Calculated properties

- RaSO4 (space group Pnma): r2SCAN meta-GGA theoretical E_gap 6.52 eV
- GeIn₂Na₂Se₆ (space group Cc, monoclinic): HSE06 hybrid DFT theoretical E_gap 2.39 eV; vs expt.: band gap = 2.47 eV (powder, UV-vis-NIR diffuse reflectance)